| crystal | space group | system | functional | volume [Å³/atom] | experiment |
|---|---|---|---|---|---|
| Ti3VC2N2 | R-3m | - | GGA-PBEsol | 9 | - |
| ScSbSe3 | P21/m, #11 | +1% uniaxial strain parallel to [100] | PET-OMAD-S+D3(BJ) (machine-learned potential) | 24 | - |
| NdPtSn | Pnma, #62 | - | r²SCAN | 23 | - |
| V4Mo2O13 | P1, #1 | - | r²SCAN+U | 12 | - |
| C16H6O10V2 | I4122, #98 | - | r²SCAN+rVV10 | 20 | - |
| LiGaThCl6 | P-31c, #163 | - | r²SCAN+rVV10 | 28 | - |
| orthorhombic antimony selenide | - | - | r²SCAN+rVV10 | 28 | volume = 26.92 Å³/atom (diffraction) |
| Ba2PtHgN | P4/mmm, #123 | - | GGA-PBEsol | 25 | - |